Simulation summary

GGA-PBEsol predicts that PtIn2 (Fm-3m) (+0.75% uniaxial strain along [110]) (remark: without LO-TO splitting) has a highest zone-center phonon frequency of 140 cm-1. HSE06+D3 gives fcc ruthenium monohydride a formation energy of 0.1 eV/atom. r2SCAN+U predicts that FeYBa$_2$O$_5$ (Cmc2$_1$) has an energy above hull of 74 meV/atom and a density of 5.55 g/cm³. GGA-PBEsol predicts that ScAuS2 (R-3m) (remark: doubtful) has a mean electron effective mass of 0.38 m_e. WC gives ZnMgRb$_2$F$_6$ (Fm-3m) (remark: without LO-TO splitting) a highest zone-center phonon frequency of 477 cm-1. r2SCAN meta-GGA gives Zn$_4$Ba$_3$ (Cmcm) a states at the Fermi level per eV per atom of its element (Ba 5d) of 1.02 and a states at the Fermi level per eV per atom of its element (Zn 3d) of 0.006. r2SCAN+U and HSE06 gives MnMg$_2$SbO$_6$ (P1) a highest polar longitudinal frequency of 771 cm-1. r2SCAN+D3(BJ) predicts that InSn$_3$O (Pm-3m) has a density of states within about 0.4 eV of the Fermi level of 0.351 states/eV per atom. r2SCAN+rVV10 predicts that AgCuFeAlTe4 (Pmm2) has a density of 5.66 g/cm³, an energy above competing phases of 59 meV/atom and a cohesive energy of 3.44 eV/atom. r2SCAN+rVV10 gives Ti$_2$Mg$_2$Se$_5$ (P1) a formation energy of -1.4 eV/atom. OFR2 predicts that NiIrFeTa (Pmmm) (remark: doubtful: it includes the strain energy of another functional's geometry) has a formation energy of -0.4 eV/atom. r2SCAN meta-GGA gives LaMg7Ni5 (Imm2) a wavelength (dip in reflectance) of 510 nm and a reflectance (dip in reflectance) of 53 %. r2SCAN meta-GGA predicts that InZnHo (P6$_3$/mmc) has a shear modulus of 50.7 GPa, a Young's modulus of 124 GPa, a Poisson ratio of 0.22, a density of 8.64 g/cm³, a hydrostatic bulk modulus of 70.9 GPa and a universal anisotropy index of 0.38. r2SCAN+rVV10 predicts that Sn$_2$NaIBr$_4$ (C2/m) has a volume of 30 Å³/atom. GGA-PBEsol predicts that Li$_4$BaAs$_2$ (R-3m) has a volume of 20 Å³/atom. r2SCAN+U+rVV10 predicts that Mn$_2$Tl$_3$Cl$_7$ (I4/mmm) has a Neel temperature of 75 K, a mean field temperature of 147 K, a Curie Weiss temperature of -175 K, a magnon bandwidth of 15 meV and a fastest magnon speed of 7.5 km/s. r2SCAN meta-GGA gives Ti4Pd2In5 (P2/m) a largest spin moment within a sphere of 0.68 μB. r2SCAN+rVV10 gives ScPrTl$_2$Te$_4$ (P2/m) (remark: 4f levels left out) a computed least direct gap of 0.41 eV. r2SCAN meta-GGA gives ZnCdKF$_6$ (P312) a formation energy of -2.3 eV/atom. r2SCAN with HSE06 band edges gives substitutional Al on the Ge site ($\mathrm{Al_{Ge}}$) in kesterite ZnAg$_2$GeSe$_4$ (in the growth that favours it most) a formation energy with Fermi level at valence band top (charge +1) of 1.30 eV, a formation energy with Fermi level at valence band top (charge 0) of 0.85 eV and a formation energy with Fermi level at valence band top (charge -1) of 0.90 eV. r2SCAN meta-GGA predicts that Cr$_4$Mo$_3$V (Pmmm) has a computed band gap of 0.0 eV. r2SCAN+U gives CrSb(PO4)2 (P21/m) a mean Bader basin volume (Cr) of 8.1 Å³, a mean Bader basin volume (Sb) of 17.4 Å³, a mean Bader basin volume (P) of 2.8 Å³ and a mean Bader basin volume (O) of 14.4 Å³. r2SCAN meta-GGA gives GaIn$_2$Au$_4$Ba$_2$ (I4/mmm) a volume of 26 Å³/atom. Experimentally, LiMgVO4 (Cmcm) has a band gap of 3.43 eV (powder, UV-Vis diffuse reflectance). DFT-LDA gives LiMgVO4 (Cmcm) a computed smallest direct gap of 3.483 eV.